Task: estimate the PBEsol+D3(BJ) result for B1 magnesium monosulfide.
Answer: volume 17.0 Å³/atom
In the lab, it shows a volume of 17.61 Å³/atom (diffraction).

Q: What does VASP (PBEsol with hybrid band edges) give for GaAs with 10^16.62 magnesium dopant atoms per cubic centimetre, synthesized at 600 °C with the anion share set to 0.25 (remark: an upper limit)?
A: The log10 of the compensating charge per cm³ is 12.

Q: What does PBEsol give for the SnGe2N4(010) surface [P21/m, No. 11] (6.4 Å thick layer)?
A: The surface ionization energy is 6.05 eV.

Task: estimate the WC result for NaHg2 [Fd-3m, No. 227].
Answer: density of states within about 0.2 eV of the Fermi level 0.373 states/eV per atom

Q: What does PBE+D3(BJ) give for a sheet of ZrSeTe [R3m] (2 layers)?
A: The cleavage energy is 0.44 J/m2.

Q: What does PBEsol give for ThPa3Co4Sn4 [I-42m]?
A: The density is 10.69 g/cm³ and the states at Fermi level is 0.69 per eV per atom.

Task: estimate the r2SCAN result for Sr2BiO2(AsO4) [Cmc21, No. 36].
Answer: density 5.57 g/cm³, energy above competing phases 4 meV/atom and cohesive energy 4.86 eV/atom

Q: What does PBE give for Rb2PdI2Br4 [I4/mmm, No. 139]?
A: The density is 4.32 g/cm³, the energy above competing phases is 17 meV/atom and the cohesive energy is 2.41 eV/atom.

Task: estimate the r²SCAN+U result for CaMnCl4 [I41/a, No. 88].
Answer: density 2.69 g/cm³ and energy above competing phases 37 meV/atom

Task: estimate the r2SCAN result for Mg5NiB2 [I4/mcm, No. 140] (without spin polarization).
Answer: formation energy 0.06 eV/atom

Q: What does r²SCAN+rVV10 give for I-copper tungsten sulfide?
A: The density is 4.96 g/cm³ and the cohesive energy is 4.64 eV/atom.

Task: estimate the G₀W₀@r²SCAN, before the exciton result for calcium yttrium aluminate [I4mm, No. 107].
Answer: calculated band gap by G0W0, before the exciton 6.07 eV

Q: What does rev-vdW-DF2 give for Cs2AuScI6 [P4/mmm, No. 123]?
A: The magnetic moment is 0.00 μB/atom.

Q: What does PET-MAD-S 1.6+D3(BJ) (machine-learned potential) give for a two-dimensional structure of WAsBr [P63mc, No. 186] (1 ML)?
A: The cleavage energy is 0.52 J/m2.

Q: What does r2SCAN give for Au4Zn3Al5 [P-43m, No. 215]?
A: The least plasma energy over polarisations is 7.74 eV, the share of sunlight that a flat surface absorbs is 19 %, the plasmonic quality −ε1/ε2 at 633 nm is 4.04, the reflectance at 633 nm is 90 % and the transmittance of daylight through a film 10 nm thick is 55 %.

Task: estimate the r2SCAN result for Hf5Ga3Si [P63/mcm, No. 193].
Answer: density 11.23 g/cm³, cohesive energy 5.57 eV/atom and states at Fermi level 0.61 per eV per atom